SrRh4Si4 in P42/nmc / r²SCAN / field gradient Vzz (Sr) -2.78 ×10²¹ V/m² / field gradient's asymmetry (Sr) 0.00 / quadrupole coupling size (Sr) 20.5 MHz / highest NQR line (Sr) 3.41 MHz / field gradient Vzz (Rh) -3.22 ×10²¹ V/m² / field gradient's asymmetry (Rh) 0.75
Pb2Zr3S8 in C2/m / r2SCAN+rVV10 shifted to the HSE06 gap / refractive index at 589 nm (along b) 3.50 / refractive index at 589 nm (nearly perpendicular to the ab plane) 3.53 / refractive index at 589 nm (at 8° from a) 3.86
Y2Ag2SeS3 in Cm / r²SCAN / electron Frohlich coupling 1.09 / electron polaron binding 38 meV / electron polaron mass 0.54 m_e / hole Frohlich coupling 1.29 / hole polaron binding 45 meV / hole polaron mass 0.79 m_e
PuSi in Pnma / PBEsol / density of states within about 0.4 eV of the Fermi level 2.723 states/eV per atom / spin polarisation near the Fermi level 81.81 % / largest spin moment on one atom 4.932 μB
Pd3Cu3Ga2 in Pmmm / HSE06 / volume 13.6 Å³/atom
C11H19ClN2Pd in P-1 / r2SCAN+rVV10 / energy above hull 135 meV/atom / cohesive energy 4.40 eV/atom / density 1.80 g/cm³
RbRhS2 in R3m / DD-r2SCANH / calculated band gap 2.03 eV
Bi2Cu2Al2S3Cl8 in P63/m / r2SCAN+rVV10 / volume 24.8 Å³/atom
HgZnSeTe in Pmm2 / PBEsol / density 6.956 g/cm³ / mean distance to the nearest neighbour 2.567 Å / lattice constant a 4.269 Å / lattice constant b 4.321 Å / lattice constant c 6.116 Å / mean distance from the Hg site to its 4 nearest neighbours 2.727 Å
Ca2Pt3Al9 in Cmcm / r²SCAN / formation energy -0.87 eV/atom
Ba2Ti13O22 in Cc / r2SCAN+U / bulk modulus 156 GPa
Ga22.2Mg13.3Zn8.9O55.6 glass / r²SCAN (remark: a learned potential made the glass) / static dielectric constant 11.8
NaCaSb in F-43m / LDA / volume 31.0 Å³/atom
MoPd3 in R-3m / r²SCAN / shear modulus 54.4 GPa / Young's modulus 150 GPa / Poisson ratio 0.38 / density 11.5 g/cm³ / hydrostatic bulk modulus 207 GPa / universal anisotropy index 3.1
ScMgAu2Si2 in P-6m2 / r²SCAN / resistivity times mean free path along worst axis 20.1 ×10⁻¹⁶ Ω m²
SrCa2Mg9 in R-3m / r²SCAN / volume 28.0 Å³/atom
In2S3 in C2/m / r²SCAN / elastic constant (C46) -0.3 GPa
Pd2Cu2Au3 in C2/m / r²SCAN / formation energy -0.10 eV/atom
Rb3UPu3S8 in R-3m / r2SCAN+rVV10 / formation energy -1.92 eV/atom
BaCuFeCmO5 in P4mm / HSE06 / calculated least direct gap 3.03 eV
C8H16Ag2N8Pt in P-1 / r2SCAN+rVV10 / formation energy -0.03 eV/atom
KTaO3 in Pm-3m, +2.4% shear strain between [110] and [001] / AM05 / calculated smallest direct gap 2.612 eV [observed: unstrained KTaO3 (Pm-3m): smallest direct gap = 4.35 eV (single crystal, spectroscopic ellipsometry)]
CdIn2SiAs4 in I-42m, free holes / r2SCAN + SOC (remark: The undoped crystal's own electrons and holes change the coefficient by 10 μV/K or more up to 10¹⁹ per cm³ at 900 K, and the second set's often at heavier doping and lower temperature too. Those values hang on the gap, and on giving electrons and holes the same relaxation time. r2SCAN usually makes a gap too narrow. HSE06 gives these bands a gap of 0.94 eV) / highest power factor over relaxation time (with a coefficient of at least 100 microvolt per K, 300 K) 9.2 ×10¹⁰ W/(m K² s)
Pt3Sn(111) on Mg-ended KMgF3(001) (cubic perovskite structure) / r2SCAN+rVV10 with HSE06 band edges / electron barrier 4.99 eV
Fr2Li2CoO4 in P-1 / r2SCAN+U / energy above hull 10 meV/atom / density 6.15 g/cm³ / formation energy with spin-orbit coupling -1.565 eV/atom
Cd2TeSe in P-4m2 / phonons at Γ and the response to a field (r2SCAN+rVV10) / static permittivity, as AMSET was given it 10.4 / polar phonon's effective energy 23 meV
RbBiO3 in Fd-3m / r²SCAN / bulk modulus 92 GPa
La3WO6(BO3) in P63, electrons / r2SCAN + SOC (remark: The electrons are so heavy that they may hop rather than move in bands, which the calculation assumes) / highest power factor over relaxation time (300 K) 5.3 ×10¹⁰ W/(m K² s) / highest power factor over relaxation time (600 K) 6.8 ×10¹⁰ W/(m K² s) / highest power factor over relaxation time (900 K) 6.3 ×10¹⁰ W/(m K² s)
Li3NbO4 in C2/m / optPBE-vdW / elastic Debye temperature 496.0 K
MgSiSbP in I2_12_12_1 / r²SCAN / calculated band gap 1.05 eV
MgHg2SeTe2 in P3m1 / PET-OMat-S (machine-learned potential) / shear modulus (Hill average) 10.36 GPa / Young's modulus (Hill average) 28.34 GPa / elastic constant C11 54.94 GPa / elastic constant C12 27.30 GPa / elastic constant C13 24.27 GPa / elastic constant C33 58.95 GPa
LiAlSe2 in Pna21, holes / HSE06 + SOC / highest power factor over relaxation time (300 K) 6.7 ×10¹⁰ W/(m K² s) / highest power factor over relaxation time (600 K) 15 ×10¹⁰ W/(m K² s) / highest power factor over relaxation time (900 K) 19 ×10¹⁰ W/(m K² s)